Formula & Symmetry & Case & Functional & Remark & CBM depth below vacuum [eV] & measured \\
\hline
La3YO6 & Ia-3 & (110) surface, ending in LaO3 over 2 La, from the bulk band edges & HSE06 hybrid DFT & - & 0.2 & - \\
C$_{10}$H$_8$N$_6$Se$_2$Zn(001) & Cmce & Se-terminated, with 2 H, C$_2$N$_2$ (out of C$_2$N$_3$), C, C$_4$H$_4$, C$_2$N$_3$, 2 H and Zn beneath, from the bulk band edges & HSE06 hybrid DFT & - & 3.7 & - \\
Sn$_2$SrSe$_3$(101) & Immm & terminated by half a plane of SrSe, with SnSe beneath, from the bulk band edges & r2SCAN+rVV10 & - & 3.0 & - \\
Cu$_4$Y$_4$K$_2$Se$_9$(001) & C2/m & KCu-terminated, with Se beneath, from the bulk band edges & HSE06 hybrid DFT & - & 3.2 & - \\
Bi$_2$Sb$_4$S$_3$Te$_6$ & Cm & freestanding sheet, 1 layer & PBEsol+D3(BJ) & - & 4.4 & - \\
chloropyromorphite (Pb$_5$P$_3$O$_{12}$Cl) & - & (10$\bar{1}$2) surface plane, terminated by O (out of Pb$_2$O), with O (out of Pb$_2$O$_2$), O, half a plane of Pb$_2$P$_2$O$_2$, Pb$_2$O (out of Pb$_2$O$_2$), 2 Pb (out of Pb$_2$O) and O beneath, from the bulk band edges & r2SCAN meta-GGA & - & 2.7 & - \\
AmCl$_3$(0001) & P6$_3$/m & 4.1 Å film & HSE06 hybrid DFT & doubtful & 5.3 & - \\
ZnCd$_3$S$_3$Se(010) & Cm & 8.1 Å film & optB88-vdW & - & 4.4 & - \\
AlCuTeSe(011) & I2$_1$2$_1$2$_1$ & Te-terminated, with Al beneath, from the bulk band edges & HSE06 hybrid DFT & - & 3.8 & - \\
MgCdTe2 & I-42d & (001) surface, ending in Mg (out of MgCd) over 2 Te, from the bulk band edges & HSE06 hybrid DFT & - & 4.6 & - \\
FeNF2 & C2/m & (401) surface, ending in F over Fe, from the bulk band edges & HSE06 hybrid DFT & - & 2.8 & - \\
CsSH(101) & I4/m & Cs-terminated, with CsS$_2$H beneath, from the bulk band edges & HSE06 hybrid DFT & - & 0.7 & - \\
hexagonal PuH$_3$(0001) & P6$_3$/mmc & H-terminated, with PuH beneath, from the bulk band edges & r2SCAN meta-GGA & - & 3.9 & - \\
chalcopyrite ZnSnP2 & I-42d & (001) surface, ending in half a plane of P over ZnSn, from the bulk band edges & r2SCAN meta-GGA & - & 4.2 & ZnSnP2 (chalcopyrite, I-42d): surface electron affinity = 4.25 eV \\
SnCd$_2$SiAs$_4$(001) & I$\bar{4}$ & terminated by half a plane of CdSn, with 2 As beneath, from the bulk band edges & r2SCAN+rVV10 & - & 4.2 & - \\
FeBaO$_6$I(11$\bar{2}$0) & P312 & 5.2 Å film & r2SCAN+rVV10 & not the ground state & 5.3 & - \\
Na4CoO4 & P-1 & (110) surface, ending in Na over O, from the bulk band edges & r2SCAN+U & - & 2.3 & - \\
MgTi$_2$P$_3$O$_{12}$(11$\bar{2}$6) & R$\bar{3}$c & O-terminated, with O and 4 O beneath, from the bulk band edges & HSE06 hybrid DFT & - & 4.7 & - \\
InGaSSe & - & sheet & r2SCAN meta-GGA & doubtful & 3.6 & - \\
Al$_2$Se$_3$O$_{12}$(01$\bar{1}$2) & R$\bar{3}$ & terminated by half a plane of O, with half a plane of O and O beneath, from the bulk band edges & r2SCAN meta-GGA & - & 5.2 & - \\
NdNaSe$_2$(10$\bar{1}$1) & R$\bar{3}$m & terminated by half a plane of Na, with Se beneath, from the bulk band edges & r2SCAN+rVV10 & 4f levels left out & 3.2 & - \\
ZnCu$_2$SiTeSe$_3$(110) & Cm & terminated by half a plane of Zn, with Te beneath, from the bulk band edges & HSE06 hybrid DFT & - & 3.5 & - \\
In$_2$Sr$_3$O$_6$(001) & I4/mmm & O-terminated, with Sr beneath, from the bulk band edges & r2SCAN meta-GGA & - & 3.2 & - \\
GaIn$_4$AsSb$_4$(100) & I$\bar{4}$m2 & 4.5 Å film & GGA-PBEsol & - & 4.0 & - \\
Cd$_3$Te$_2$Se(010) & Cc & Cd-terminated, with Te beneath, from the bulk band edges & HSE06 hybrid DFT & - & 4.4 & - \\
Ca5GeSe6 & C2/m & (10-1) surface, ending in Ca5GeSe6 over Ca5GeSe6, from the bulk band edges & r2SCAN+rVV10 & - & 2.4 & - \\
C$_{12}$H$_{22}$CaO$_{14}$(201) & C2 & terminated by H (out of HO), with O, HO (out of H$_3$O), H$_2$C$_2$, 2 H (out of H$_3$O), HC$_2$, O (out of HO) and O beneath, from the bulk band edges & HSE06 hybrid DFT & - & 1.9 & - \\
CuNiSbS3 & P212121 & (010) surface, 11.1 Å film & r2SCAN+rVV10 & - & 5.1 & - \\
C$_5$H$_{10}$CuO$_6$(001) & P2$_1$ & O-terminated, with 2 H beneath, from the bulk band edges & HSE06 hybrid DFT & - & 3.5 & - \\
InBiO$_3$(11$\bar{2}$0) & R3c & 8.8 Å film & r2SCAN+D3(BJ) & - & 3.6 & - \\
NiAs-type BaO(10$\bar{1}$0) & P6$_3$/mmc & 13.0 Å film & GGA-PBEsol & - & 0.8 & BaO (Fm-3m): surface electron affinity = 0.57 eV (powder, quoted from Tsou and Hensley) \\
AlFeMgO$_4$(100) & P4$_1$22 & terminated by half a plane of Fe, with 2 O beneath, from the bulk band edges & r2SCAN+U & - & 3.5 & - \\